DFT results

[OFR2] Mg₂ZnNiO₄ in Cmmm, orthorhombic (remark: not the ground state): largest local magnetic moment (spin contribution) = 1.555 μ_B, enthalpy of mixing ΔH_mix from the Cmmm end members Mg₃NiO₄ and Zn₃NiO₄ = -7.319 meV atom⁻¹
[optB88-vdW] Co2FeSi in Fm-3m: site-resolved spin magnetic moment of Co = 1.34 μ_B, site-resolved spin magnetic moment of Fe = 2.75 μ_B; vs measured: ordered moment = 1.2 μB (L2_1 full Heusler, for Co, 300 K, XMCD at L2), ordered moment = 2.6 μB (L2_1 full Heusler, for Fe, 300 K, XMCD at L2)
[r2SCAN] ZrCuSiAs in P4/nmm, tetragonal: ρ_calc = 6.63 g/cm³, formation energy ΔEcp relative to the most competing phases = 13 meV atom⁻¹, atomisation energy per atom = 4.95 eV per atom, density of states at the Fermi level = 0.15 per eV per atom
[r²SCAN+rVV10 with HSE06 band edges] ordered Mg₀.₁₂₅Cd₀.₈₇₅Te in F-43m, cubic: p-type pinning energy E_pin(p) − E_VBM = -0.04 eV, n-type doping limit (E_CBM − EF) = -0.19 eV
[r²SCAN+rVV10 with HSE06 band edges] ordered CdTe₀.₂₅Se₀.₇₅ in Pmm2, orthorhombic, F substituting for Se (FSe), site 1d at 0.5 0.5 0.28, in the growth that favours it most: ΔEf(q = +1) with the Fermi energy at the VBM = 0.21 eV, ΔEf(q = 0) with the Fermi energy at the VBM = 1.48 eV, ΔEf(q = -1) with the Fermi energy at the VBM = 2.88 eV
[r²SCAN with HSE06 band edges] Cu₆Zn₃As₄S₁₂ in R3, rhombohedral, Zn antisite on the As site (ZnAs), site 9b at 0.16 0.12 1.0, in the growth that favours it most: ΔEf(q = 0) with the Fermi energy at the VBM = 1.21 eV, ΔEf(q = -1) with the Fermi energy at the VBM = 1.28 eV
[SevenNet-0+D3(BJ) (machine-learned potential)] SrNiTeO₆ in P312, trigonal: elastic stiffness c44 = 34.84 GPa, isotropic Poisson ratio (VRH) = 0.331, longitudinal sound speed in the polycrystalline material = 5.124 km s⁻¹, polycrystalline transverse sound velocity = 2.577 km s⁻¹, Debye temperature ΘD from the average sound velocity = 362.6 K
[Eliashberg theory (on r²SCAN's linear response, with PBEsol's spin-orbit correction)] Hf₃GaN in Cmcm, orthorhombic: electronic heat capacity coefficient calculated with r2SCAN, after any correction for spin-orbit interaction = 8.31 mJ/(mol K²), anisotropic Eliashberg Tc (r2SCAN, with any spin-orbit correction) = 0.7 K, r2SCAN e-ph coupling parameter λ (incl. SOC correction, if any) = 0.43, superconducting critical temperature Tc (isotropic Migdal–Eliashberg, r2SCAN, with any spin–orbit coupling correction) = 0.6 K, r2SCAN London penetration depth λL in the clean limit, including any SOC correction = 59 nm, clean-limit coherence length (r2SCAN, with any SOC correction) = 769 nm